Simulation summary

CsCl-type LiAg in Pm-3m | PET-OMAD-S (machine-learned potential) | bulk modulus: 48 GPa
ScCuSi in P6<sub>3</sub>/mmc | r2SCAN | bulk modulus: 111 GPa
GaSb | PBEsol | bulk modulus: 52 GPa [expt.: bulk modulus 56.4 GPa (at 298 K, from ultrasonic wave velocities)]
Hf<sub>3</sub>VN<sub>4</sub> in Pm-3m | PET-OMat-S (machine-learned potential) (remark: not the ground state) | bulk modulus: 256 GPa
RbAgHfTe<sub>3</sub> in Cmcm | r2SCAN+rVV10 | bulk modulus: 30 GPa
Y<sub>2</sub>Pd<sub>3</sub>ZnSi<sub>2</sub> in P2<sub>1</sub> | r2SCAN | bulk modulus: 121 GPa
C in Fd-3m, at 9 GPa | PBEsol | bulk modulus: 483 GPa [expt.: C (diamond, Fd-3m) at ambient pressure: bulk modulus 443 GPa (298 K)]
Al4AsSb3 in P-4m2 | PBEsol | bulk modulus: 58 GPa
fcc Ca | PBE | bulk modulus: 18 GPa [expt.: bulk modulus 17 GPa (fcc)]
GdRh2Si in Cmcm | r2SCAN | bulk modulus: 154 GPa
Mo | PBEsol | bulk modulus: 280 GPa [expt.: bulk modulus 273 GPa (bcc)]
ZnGeN<sub>2</sub> in R-3m, (0001) in-plane biaxial strain of -1.2% | PBEsol | bulk modulus: 236 GPa
In<sub>2</sub>GaPAs<sub>2</sub> in I-4m2 | SevenNet-0 (machine-learned potential) | bulk modulus: 52 GPa
ZrNbNi2Ga2 in P-62m | r2SCAN | bulk modulus: 166 GPa
HfNbSi<sub>2</sub> in P4/mmm | PBEsol | bulk modulus: 141 GPa
YIrGa in Pnma | r2SCAN | bulk modulus: 133 GPa
KLaO<sub>2</sub> in R-3m | BLYP | bulk modulus: 65 GPa
MgPtSi in Pnma | r2SCAN | bulk modulus: 132 GPa
wurtzite CdS | PBEsol | bulk modulus: 62 GPa [expt.: bulk modulus 59 GPa (hexagonal, 293 K, polycrystal average from single-crystal data)]
BiPd<sub>4</sub>Te<sub>3</sub> in P-6m2 | r2SCAN | bulk modulus: 104 GPa
ordered Cs<sub>0.5</sub>Rb<sub>0.5</sub>H in P4/mmm | PBEsol | bulk modulus: 11 GPa
NaZnAs in P4/nmm | PET-OMAD-S (machine-learned potential) | bulk modulus: 40 GPa
ScInAlN<sub>3</sub> in P3m1 | PET-OMat-S (machine-learned potential) | bulk modulus: 192 GPa
SrMoO<sub>4</sub> in P4/nbm | r2SCAN | bulk modulus: 71 GPa [expt.: SrMoO4 (I41/a): bulk modulus 73 GPa]
zinc blende AlP in F-43m, [110], [001] shear strain component = +3.6% | PBEsol | bulk modulus: 86 GPa [expt.: unstrained AlP (F-43m): bulk modulus 95 GPa]
HfTaCo<sub>2</sub> in Fm-3m | r2SCAN | bulk modulus: 184 GPa
CdBe<sub>4</sub>SSe<sub>4</sub> in Imm2 | PET-MAD-S 1.6 (machine-learned potential) | bulk modulus: 73 GPa
D022 VAl<sub>3</sub> in I4/mmm | PET-OMAD-S (machine-learned potential) | bulk modulus: 115 GPa